{"compound": "RhSnV", "space_group": "F-43m", "method": "DFT-r2SCAN", "E_f [eV per atom]": -0.34}
{"compound": "Po2Ru", "space_group": "C2/m", "method": "r2SCAN+rVV10", "mass density [g cm⁻³]": 10.94, "signed distance to the hull of all other phases (positive above) [meV per atom]": 91, "cohesive energy (E_coh) [eV per atom]": 3.83, "total density of states (TDOS) at EF [per eV per atom]": 0.72}
{"compound": "1T-HfS2", "system": "two-dimensional crystal, 2 ML", "method": "PET-OMAD-S+D3(BJ) (machine-learned potential)", "energy of cleavage [J/m²]": 0.68}
{"compound": "FeO4Sb", "space_group": "I41md", "system": "transition: Néel", "method": "r2SCAN linear response", "θCW (linear response) [K]": -657, "magnon bandwidth from linear-response theory [meV]": 53}
{"compound": "AlPd7", "space_group": "Fm-3m", "method": "DFT-PBE", "V/N [Å³/atom]": 15.1}
{"compound": "SSb2SeTe", "space_group": "P21/m", "system": "two-dimensional crystal, 2 ML", "method": "MACE-MPA-0+D3(BJ) (machine-learned potential)", "energy of cleavage [J/m²]": 0.39}
{"compound": "MnPt", "space_group": "Imma", "observed": "MnPt (P4/mmm): ordered moment = 4.3 μB (powder, for Mn, 295 K, neutron diffraction)", "method": "DFT-r2SCAN", "maximum atomic magnetic moment μ_max [μB]": 4.03, "magnetization [T]": 0.00, "Fermi-level spin polarization magnitude [%]": 0.0, "ferromagnetic stabilization energy relative to the lowest competing magnetic order [meV per magnetic atom]": -194}
{"compound": "HfLiSe2", "space_group": "P3m1", "method": "DFT-r2SCAN", "magnetization M [μB/atom]": 0.00}
{"compound": "Li2GeWN4", "space_group": "Pmn21", "system": "temperature: 300", "method": "DFT-r2SCAN", "largest eigenvalue of κ_lat (r2SCAN, phonon BTE, T = 300 K) [W m-1 K-1]": 40.14, "κ_lat along the lowest-conductivity axis (T = 300 K, r²SCAN) [W m-1 K-1]": 11.09, "lattice thermal conductivity anisotropy κ_max/κ_min at 300 K (r2SCAN)": 3.6, "κL (avg., isotopically pure, 300 K, r2SCAN-BTE) [W m-1 K-1]": 25.64, "mean relative phonon linewidth at 300 K (r2SCAN) [%]": 0.8, "coherence fraction κC/(κP + κC) at 300 K from r2SCAN BTE calculations [%]": 1}
{"compound": "B2PrRh2Ru", "space_group": "P6222", "method": "r2SCAN+rVV10", "remark": "4f levels left out", "calculated electronic band gap [eV]": 0.00}
{"compound": "ordered Rb0.2Li0.8Br", "space_group": "P21", "method": "r2SCAN+rVV10", "mass density [g cm⁻³]": 3.05, "signed distance to the hull of all other phases (positive above) [meV per atom]": 36, "cohesive energy (E_coh) [eV per atom]": 3.22}
{"compound": "defect chalcopyrite Ga2Te4Zn", "observed": "band gap = 1.35 eV (defect chalcopyrite, 298 K)", "method": "G₀W₀@r2SCAN", "smallest direct quasiparticle gap from G0W0 on top of r2SCAN [eV]": 2.23, "difference between the direct and fundamental band gaps (G0W0 from r2SCAN) [eV]": 0.15}
{"compound": "AsSbZn", "space_group": "Pna21", "method": "DFT-r2SCAN", "V/N [Å³/atom]": 27.0}
{"compound": "C5HfSi4", "space_group": "Cm", "method": "GFN1-xTB (tight binding)", "Hill shear modulus [GPa]": 86.76, "polycrystalline Young's modulus (Hill) [GPa]": 223.5, "Poisson's ratio (Hill)": 0.288, "longitudinal sound velocity vl (polycrystalline) [km s⁻¹]": 7.805, "polycrystalline transverse sound velocity [km s⁻¹]": 4.257}
{"compound": "AlAs2Sc", "space_group": "P3m1", "method": "DFT (LDA)", "elastic modulus C33 [GPa]": 95.37, "elastic modulus C44 [GPa]": 8.38, "Poisson's ratio (Hill)": 0.400, "longitudinal sound velocity vl (polycrystalline) [km s⁻¹]": 4.766, "polycrystalline transverse sound velocity [km s⁻¹]": 1.949, "θD^el [K]": 225.5}
{"compound": "ScAlN2", "space_group": "R3m", "method": "DFT (LDA)", "remark": "doubtful: it includes the strain energy of another functional's geometry", "E_f [eV per atom]": -1.77}
{"compound": "AsNaSn", "space_group": "P63mc", "observed": "smallest direct gap = 0.76 eV (powder, diffuse reflectance)", "method": "DFT-r2SCAN", "calculated Eg^dir [eV]": 1.14}
{"compound": "O6PVZn2", "space_group": "R3", "method": "r2SCAN+U", "mass density [g cm⁻³]": 5.62, "signed distance to the hull of all other phases (positive above) [meV per atom]": 241}
{"compound": "orthorhombic AsCr(010)", "system": "slab thickness = 5.4 Å", "method": "DFT-PBE", "N(E) within ~0.4 eV of EF [states/eV per atom]": 0.656, "spin polarisation near the Fermi level [%]": 41.43, "largest atomic spin magnetic moment [μB]": 2.885}
{"compound": "ZnSiN2", "space_group": "R3m", "system": "-4.5% biaxial strain in the (0001) plane", "method": "revPBE+D3(BJ)", "strain energy [meV per atom]": 57.10, "half-trace of the in-plane stress tensor (compression negative) [GPa]": -20.99}
{"compound": "Lu2Se4Sn", "space_group": "Fd-3m", "method": "r2SCAN+rVV10", "electron density-of-states effective mass [mₑ]": 4.02, "electron effective mass in the lightest direction [mₑ]": 0.68, "electron effective mass in the heaviest direction [mₑ]": 0.68, "CB to CB+1 separation ΔE at the CBM k-point [eV]": 0.38, "m*_DOS,h [mₑ]": 3.96, "effective hole mass mh* along the direction of smallest mass [mₑ]": 0.60}
{"compound": "KO2Y", "space_group": "R-3m", "method": "DFT-HSE06", "calculated Eg^dir [eV]": 5.81}
{"compound": "BeNa4O3", "space_group": "Imm2", "method": "DFT-HSE06", "E_f [eV per atom]": -1.45}
{"compound": "Cu2PdTe2I2", "space_group": "P-3m1", "method": "r2SCAN+rVV10", "E_f [eV per atom]": -0.21}
{"compound": "MnO6Os2", "space_group": "R3", "method": "r2SCAN+U", "V/N [Å³/atom]": 11.5}
{"compound": "half-Heusler NiSbSc", "method": "DFT-r2SCAN", "electron effective mass [mₑ]": 0.80}
{"compound": "LaGaO3", "space_group": "Pm-3m", "method": "DFT-r2SCAN", "Hill shear modulus [GPa]": 119.3, "polycrystalline Young's modulus (Hill) [GPa]": 299.8, "elastic modulus C11 [GPa]": 353.2, "elastic modulus C12 [GPa]": 131.5, "elastic modulus C44 [GPa]": 125.2}
{"compound": "hcp Hf(11-20)", "method": "DFT-r2SCAN", "E_surf [J/m²]": 1.99}
{"compound": "LaOPRu", "space_group": "P4/nmm", "method": "DFT-r2SCAN", "equilibrium crystal shape (ECS) elongation": 1, "flatness of the Wulff construction": 1.28, "area fraction of the dominant facet family in the Wulff shape [%]": 44, "surface energy weighted by Wulff facet area fractions [J/m²]": 1.34, "formation energy of a 5-nanometer particle [eV per atom]": -2.063, "Wulff crystal sphericity": 0.92}
{"compound": "B4Ir4LiRb(001)", "space_group": "P4/mmm", "system": "a different cut", "method": "DFT-PBE", "E_surf [J/m²]": 0.66}
{"compound": "CMoVW", "space_group": "P3m1", "method": "DFT-r2SCAN", "resistivity–mean free path product in the basal plane [10⁻¹⁶ Ω m²]": 6.456, "c-axis resistivity–mean free path product [10⁻¹⁶ Ω m²]": 62.28}
{"compound": "AuCaP2Zn2", "space_group": "P63/mmc", "method": "r2SCAN+rVV10", "E_f [eV per atom]": -0.62}